Calculated properties

- film of Au on Cd₂SeTe(001): r2SCAN with HSE06 band edges (remark: this method failed a lab check: a barrier's change between two contacts on one III–V crystal; this method failed a lab check: a barrier's change between two nitrides or other such compounds on Si or Ge) Schottky barrier height for electrons 0.21 eV, Schottky barrier height for holes 0.88 eV
- NaBeAs (space group P6₃/mmc, #194): r2SCAN meta-GGA energy above the ground-state hull 0.0 meV per atom, atomisation energy per atom 3.12 eV per atom, mass per unit volume 3.17 g/cm³ [observed: density = 3.16 g/cm³ (Ni2In type, directly measured density)]
- La₄Y₄Sc (space group I4/mmm, #139): DFT (PBEsol) (remark: without LO-TO splitting) highest-frequency Γ mode without LO–TO splitting 151 1/cm
- La₃AlSn₃ (space group C2/m, #12): r2SCAN meta-GGA free-carrier plasma frequency 1.72 eV, rms electron group velocity at EF 2.14 ×10⁵ m/s, ρ0λ product 39.1 ×10⁻¹⁶ Ω m², lowest plasma frequency ωp 1.40 eV, largest intraband plasma frequency 1.96 eV, best-axis ρλ 30.5 ×10⁻¹⁶ Ω m²
- CuSc₆Br₁₀ (space group P-1, #2): r2SCAN+rVV10 volume 26 A^3/atom
- hexagonal terbium hydroxide, (11-20) slab: r2SCAN meta-GGA surface energy 0.5 J/m^2
- Ag₂FeGaO₄ (space group P-3m1, #164), at 300 K: r2SCAN+U lattice thermal conductivity along the a axis 19 W/m·K, κL along b 19 W/m·K, c-axis phonon thermal conductivity kph 27 W/m·K
- ordered Hf₀.₅Zr₀.₅S₃ (space group Pm, #6), at 600 K: r2SCAN+rVV10 median group speed of heat-carrying modes in the direction of best heat conduction 2.7 km/s, median relaxation time τ of the heat carriers in the direction of maximum thermal conductivity 12 ps
- BaAg₂InSn (space group I-4m2, #119): HSE06 hybrid DFT lowest optical phonon frequency at Γ (imaginary shown as negative) 50.23 1/cm
- RbPd₂S₃ (space group R-3m, #166): r2SCAN + spin-orbit coupling magnitude of the valence-band spin splitting 0.00 meV, linear-in-k valence-band spin-splitting parameter 0.00 eV Å, conduction band spin-splitting energy 0.00 meV, k-linear conduction-band spin-splitting coefficient 0.00 eV Å
- Sr₂Al₂O₅ (space group Ima2, #46), V_{O}, site 8c at 0.01 0.75 0.25, in the growth that favours it most: r2SCAN with HSE06 band edges (remark: further charges may be stable) formation energy (EF = Eg/2) -0.56 eV
- Pt₅Ni (space group Amm2, #38): HSE06 hybrid DFT magnetic moment per atom 0.6 μB/atom
- Ba₂LaAg₅S₆ (space group C2/m, #12), free holes: r2SCAN + spin-orbit coupling Seebeck coefficient (1e+18 cm⁻³ doping, 300 K) 529 uV/K, Seebeck coefficient (1e+19 cm⁻³ doping, 300 K) 333 uV/K, Seebeck coefficient (1e+20 cm⁻³ doping, 300 K) 156 uV/K, Seebeck coefficient (1e+21 cm⁻³ doping, 300 K) 47 uV/K
- A-site-ordered perovskite BaLaCo2O6 (space group P4/mmm): r2SCAN+U electronic DOS at the Fermi energy 0.16 per eV per atom
- Rb₂Hg₆S₇ (space group P4₂nm, #102): r2SCAN+rVV10 incompressibility 38 GPa
- K₂SmYS₄ (space group P2/m, #10): r2SCAN+rVV10 shifted to the HSE06 gap refractive index n for 589 nm light polarised normal to (001) 2.17, refractive index at 589 nm for light polarized along b 2.30, a-axis refractive index at 589 nm 2.31
- Ca2Ni3PtSn4 (space group P-4m2): r2SCAN meta-GGA formation enthalpy -0.5 eV per atom
- YbAg2Si2 (space group I4/mmm), (100) surface, 6.2 Å film: DFT (PBEsol) work function φ 4.2 eV
- Zr₂MgN (space group Cmcm, #63): rev-vdW-DF2 electronic DOS in a window of about ±0.2 eV centered on the Fermi energy 0.535 states/eV per atom
- LiLaTiO₄ (space group P4/nmm, #129): HSE06 hybrid DFT volume 12 A^3/atom [observed: volume = 12.28 Å³/atom (diffraction)]
- zincblende aluminum phosphide: r2SCAN + spin-orbit coupling Seebeck coefficient S of the undoped material at 900 K -328 uV/K
- SrInClBr2 (space group P21/m), (010) surface, 9.4 Å film: HSE06 hybrid DFT calculated lowest direct bandgap 4.277 eV
- Tl₂PbNpCl₈ (space group P2/m, #10): HSE06 hybrid DFT calculated Eg (direct) 2.37 eV
- HfRhPtGa (space group I-4m2, #119): r2SCAN meta-GGA 4s orbital population per Ga atom (occupied states) 1.1, occupied Ga 4s band centre relative to EF -7.74 eV, 4p orbital population per Ga atom (occupied states) 2.4, occupied Ga 4p band centre relative to EF -4.14 eV